Computed values

formula  space group  case  method  remark  result  experiment
ordered Mg0.2Zn0.8S  I-4  on the lattice of MgZn4Se5  r2SCAN+D4  -  computed smallest direct gap 2.285 eV  -
CaAl2Si2-type BaMg2As2  P-3m1  -  the RPA on formation and cohesion (on r2SCAN's orbitals)  -  formation energy by the RPA -1.14 eV per atom; cohesive energy by the RPA 3.18 eV per atom  -
amorphous Mg0.8Hf0.2O1.2 on GaN  -  -  dielectric-dependent PBE0  a learned potential made the glass  computed insulator gap 5.937 eV  -
PaMnBiO6  P312  -  r2SCAN+U  -  electron density of states mass 8.4 m_e; effective density of conduction states at 300 K 6.1e+20 per cm³; distance to the next conduction band of its spin 0.00 eV; hole mass 1.5 m_e; hole density of states mass 1.4 m_e; effective density of valence states at 300 K 4.2e+19 per cm³  -
CuNd3GeS7  P6_3  at 600 K  DFT (r2SCAN)  -  median free path (heat carriers) 25 nm; median speed (heat carriers) 2.5 km/s; median lifetime (heat carriers) 8.5 ps  -
AlMo4GeC2  P-6m2  -  DFT (r2SCAN)  -  nearest neighbours (Mo–C) 2.11 Å; nearest neighbours (Mo–Ge) 2.68 Å; nearest neighbours (Mo–Al) 2.80 Å  -
Fd-3m Ge(110) on C2/c ZrMo2O8(001)  -  -  r2SCAN+rVV10  -  work of separation 0.837 J/m²; shortest distance across 1.81 Å; interface dipole -0.584 eV  -
Ag2Cs3Cl3Br2 (100)  I4/mmm  10.2 Å film  PET-OMAD-S (machine-learned potential)  -  surface energy 0.1 J/m2  -
PuPoO4  I4_1/amd  -  r2SCAN shifted to the HSE06 gap  -  onset of direct absorption at 1 per μm 2.78 eV; computed onset above band gap 0.03 eV; onset of direct absorption at 10 per μm 4.20 eV; direct absorption at 589 nm 0.00 per μm; efficiency of an ideal solar cell 0.5 μm thick by direct absorption 5.8 %  -
La16Al13  P-62m  -  DFT (PBEsol)  -  volume 27 Å³/atom  volume = 28.16 Å³/atom (diffraction)
Cu2EuBaSb2  P-3m1  -  r2SCAN+rVV10  -  plasma frequency 1.17 eV; rms Fermi velocity 2.93 ×10⁵ m/s; resistivity times mean free path 112 ×10⁻¹⁶ Ω m²; lowest plasma frequency 0.55 eV; highest plasma frequency 1.38 eV; resistivity times mean free path along best axis 82.5 ×10⁻¹⁶ Ω m²  -
SrSnGe  P3m1  -  DFT (r2SCAN)  -  field gradient Vzz (Ge) -4.21 ×10²¹ V/m²; field gradient's asymmetry (Ge) 0.00; quadrupole coupling size (Ge) 19.9 MHz; highest NQR line (Ge) 3.32 MHz  -
Co3Ni3Ge2Si4  Pm  at 8 GPa  DFT (r2SCAN)  doubtful: the average over energy may be far from the value at the Fermi level itself, and can even change the other way  density of states within about 0.4 eV of the Fermi level 0.478 states/eV per atom  -
C24H36CoN2O8  P1  -  r2SCAN+rVV10  -  other spins edge below the valence band top 0.08 eV; other spins edge above the conduction band bottom 1.38 eV  -
HfY2N3  I4/mmm  -  DFT (r2SCAN)  -  density of states within about 0.2 eV of the Fermi level 0.177 states/eV per atom; Drude plasma energy (mean over directions) 5.392 eV; Drude plasma energy (in the basal plane) 5.488 eV; Drude plasma energy (along c) 5.196 eV; resistivity times mean free path, ρλ (mean over directions) 15.65 10⁻¹⁶ Ω m²; resistivity times mean free path, ρλ (in the basal plane) 15.15 10⁻¹⁶ Ω m²  -
GaZn2Sr2  C2/c  -  DFT (r2SCAN)  -  states at the Fermi level 0.48 per eV per atom  -